Simulation summary

CrCo3P2 (space group P21/m) by r2SCAN meta-GGA => net magnetic moment μ 0.00 Bohr magnetons per atom
Sc10Ge3Sb3 (space group P-62m) by r2SCAN meta-GGA => ρ_calc 4.99 g cm⁻³, decomposition energy ΔEd (compound minus competing phases) 30 meV/atom, atomisation energy per atom 4.64 eV/atom, density of states at the Fermi level 0.71 per eV per atom
TiMnAs (space group Pnma) by r2SCAN+SOC => spin magnetisation 0.55 T
C18H17Cl2NO5 (space group P1) by r2SCAN+rVV10 => cell volume per atom 10.1 Å³ per atom; vs experiment: volume = 10.88 Å³/atom (296 K, diffraction)
BIBO (BiB3O6) by r2SCAN meta-GGA (remark: signs depend on the cell's orientation) => e14 -0.13 C/m², e16 -0.72 C/m², e21 -0.84 C/m², e22 -0.75 C/m², e23 -0.51 C/m², e25 0.14 C/m²
La4RhGe (space group C2/c) by r2SCAN meta-GGA => occupation n_4s per Ge atom 1.4, mean energy of the filled germanium 4s states measured from the Fermi level -8.00 eV, occupation n_4p per Ge atom 2.9, mean energy of the filled germanium 4p states measured from the Fermi level -1.85 eV
Ni5Pt2Si3 (space group Cmc2_1) by r2SCAN meta-GGA => plasma energy 2.82 eV, root-mean-square Fermi velocity 2.64 ×10⁵ m/s, figure of merit ρ0λ 18.5 ×10⁻¹⁶ Ω m², lowest Drude plasma frequency 2.52 eV, largest principal plasma frequency 3.11 eV, figure of merit ρλ along the optimal transport axis 13.9 ×10⁻¹⁶ Ω m²
Ge2SiN4 (space group Fd-3m) by DFT (PBEsol) => static dielectric constant 15.6
Au3AgZn4 (space group R-3m), neutral point defect V_Zn (14-fold site), 32 atoms per supercell by HSE06 hybrid DFT => density of electronic states g(E) within roughly 0.4 eV on either side of the Fermi level 0.212 states/eV per atom
LuTaO4 (space group P2_1/c) by r2SCAN meta-GGA => ΔE(VB1–VB2) 0.00 eV
BaLa2Ge2S8 (space group Cc) by r2SCAN+rVV10 and r2SCAN => maximum longitudinal piezoelectric stress coefficient 0.28 C/m², maximum longitudinal piezoelectric strain constant 12.7 pC/N, maximum shear piezoelectric charge constant 19.3 pC/N, absolute value of the hydrostatic piezoelectric modulus dh 1.8 pC/N, maximum longitudinal g coefficient 113 mV m/N, maximum piezoelectric coupling k² for the thickness mode 1.3 %
Sr3Ga3Ge2SbO14 (space group P321) by r2SCAN+D3(BJ) (remark: without LO-TO splitting) => highest optical phonon frequency at Γ 840 1/cm
ScZrPdZn (space group P4mm) by r2SCAN meta-GGA => occupation n_3d per Zn atom 9.9, mean energy of the filled zinc 3d states measured from the Fermi level -7.32 eV
Zr6ZnSn2 (space group P-62m) by r2SCAN meta-GGA => 4d-projected local density of states at the Fermi level per eV per zirconium atom 1.20, 3d-projected local density of states at the Fermi level per eV per zinc atom 0.053, 5s-projected local density of states at the Fermi level per eV per tin atom 0.015, 5p-projected local density of states at the Fermi level per eV per tin atom 0.17
HfPN3 (space group C2/c) by r2SCAN+SOC => valence-band spin splitting 0.00 meV, valence-band linear Rashba/Dresselhaus spin-splitting coefficient 0.00 eV Å, spin-splitting energy ΔE (CB) 0.00 meV, spin-splitting coefficient α for conduction electrons 0.00 eV Å
amorphous Fe–Zr–Si alloy (64 at.% Fe, 17 at.% Zr and 19 at.% Si) by r2SCAN meta-GGA (remark: a learned potential made the glass) => volumetric mass density 6.857 g cm⁻³, formation energy E_f -0.150 eV/atom